First-principles data

Task: estimate the HSE06 result for SnInCuS4 thiospinel (Imma).
Answer: calculated Eg 1.45 eV
Measurements on SnInCuS4 (alloy, Fd-3m) find a band gap of 1.58 eV (80 K, photoluminescence).

Q: What does r2SCAN give for NbTiN2 (R-3m)?
A: The integrated solar absorptance A_sol of an optically flat surface is 17 %, the localised surface plasmon Q factor (−ε1/ε2) for 633 nm light is 2.60, the R(633 nm) is 85 %, the luminous transmittance in daylight (10 nm film) is 45 %, the polarization contrast in reflectance at 633 nm is 3 points and the ratio of the second-largest to the largest principal plasma energy is 1.

Task: estimate the r2SCAN result for MgZrF6 (R-3).
Answer: density ρ 3.16 g/cm3, ΔE vs. competing phases -3 meV atom⁻¹ and atomization energy per atom 5.55 eV/atom

Task: estimate the PBE result for rock-salt CaO (+3.6% biaxial strain in the (001) plane, other dimensions held).
Answer: calculated lowest direct band-gap energy E_dir 3.968 eV
In the lab, unstrained CaO (NaCl type, Fm-3m) shows a smallest direct gap of 6.88 eV (single crystal, 2 K, direct gap at X point).